Calculated properties

formula & symmetry & system & experiment & functional & remark & highest Γ-point phonon frequency [cm-1] \\
\hline
β-manganese monosulfide & F-43m & - & MnS (rock salt, Fm-3m): highest zone-centre phonon 185 cm⁻¹ (infrared reflectance) & r2SCANh & without LO-TO splitting & 283 \\
LiEuH3 & Pm-3m & - & - & r2SCAN & without LO-TO splitting & 1155 \\
ordered Mg$_{0.8}$Cd$_{0.2}$O & I4/m & - & - & PBEsol & doubtful: two programs disagree under PBEsol; without LO-TO splitting & 574 \\
alpha-lithium iridate & - & - & highest zone-centre phonon 640 cm⁻¹ (powder, micro-Raman) & optB88-vdW & without LO-TO splitting & 586 \\
ordered Ba$_{0.5}$Sr$_{0.5}$O$_{2}$ & C2/m & - & - & r2SCAN & without LO-TO splitting & 910 \\
SrCa$_{2}$LaNi & P4/mmm & - & - & HSE06 & without LO-TO splitting & 180 \\
kappa-phase Zr$_{9}$Mo$_{4}$Fe & - & - & - & r2SCAN & without LO-TO splitting & 242 \\
SrZrO$_{2}$Te & P4mm & - & - & PET-OMAD-S (machine-learned potential) & without LO-TO splitting & 445 \\
AgAuO2 & Cmcm & - & - & PBEsol & doubtful: it relaxed to a cell whose proportions differ from the given one's by over 8%; without LO-TO splitting & 532 \\
beta-tungsten monoboride & - & ε_[001] = +0.5%, uniaxial & - & PBEsol & without LO-TO splitting & 664 \\
CuGe2As3 & Imm2 & - & - & PET-MAD-S 1.6 (machine-learned potential) & without LO-TO splitting & 267 \\
Sn3S5Se & P31m & +1.5% biaxial strain in the (0001) plane, other dimensions held & - & PET-OMAD-S+D3(BJ) (machine-learned potential) & without LO-TO splitting & 315 \\
LaAgO$_{2}$ & R-3m & - & - & r2SCANh & without LO-TO splitting & 580 \\
CdSc$_{2}$InN & P4/mmm & - & - & r2SCAN & without LO-TO splitting & 385 \\
Mg$_{3}$Cd$_{2}$ZnS$_{6}$ & P-4m2 & - & - & PBEsol & without LO-TO splitting & 394 \\
barium hexafluoronickelate(IV) & R-3 & - & - & PBEsol & without LO-TO splitting & 654 \\
Ti$_{3}$S$_{2}$Se$_{4}$ & P3m1 & - & - & r2SCAN+D3(BJ) & without LO-TO splitting & 366 \\
CsRbTl2Hg2S4 & P2 & - & - & PBEsol & without LO-TO splitting & 352 \\
ZrAuZn & P6$_{3}$/mmc & - & - & PET-OMat-S (machine-learned potential) & without LO-TO splitting & 238 \\
C4H5N3Se & P-1 & - & - & r2SCAN+D3(BJ) & without LO-TO splitting & 3265 \\
Mg$_{5}$ZnO$_{6}$ & P-3m1 & (0001) plane strained biaxially by +0.75% & - & PBEsol & without LO-TO splitting & 666 \\
CdGe$_{2}$O$_{5}$ & P-1 & - & - & r2SCAN & without LO-TO splitting & 870 \\
Cs$_{2}$TeBr$_{4}$I$_{2}$ & I4/mmm & - & - & MACE-MPA-0 (machine-learned potential) & without LO-TO splitting & 175 \\
MgTiTeO$_{6}$ & P-31c & - & - & r2SCAN & without LO-TO splitting & 729 \\
CsFeF6 & R-3m & - & - & r2SCAN & without LO-TO splitting & 682 \\
ZrRuCoMg & F-43m & - & - & r2SCAN & without LO-TO splitting & 315 \\
Na$_{2}$WO$_{2}$F$_{4}$ & C2/m & - & - & PET-OMat-S (machine-learned potential) & without LO-TO splitting & 863 \\
MnSe$_{2}$O$_{5}$ & C2/c & - & - & r2SCAN+U & without LO-TO splitting & 860 \\
Ba$_{3}$Sc$_{2}$ZrO$_{9}$ & P-3m1 & - & - & PBEsol & without LO-TO splitting & 708 \\
Al7P2NSb4 & R3m & - & - & PET-OMat-S (machine-learned potential) & without LO-TO splitting & 677 \\
ilmenite-type MnNiO$_{3}$ & - & under biaxial strain of -3% in the (0001) plane, other dimensions fixed & - & HSE06 & without LO-TO splitting & 756 \\
FeGa$_{2}$Si & P6$_{3}$/mmc & under biaxial strain of -3.6% in the (0001) plane, other dimensions fixed & - & r2SCAN & without LO-TO splitting & 463 \\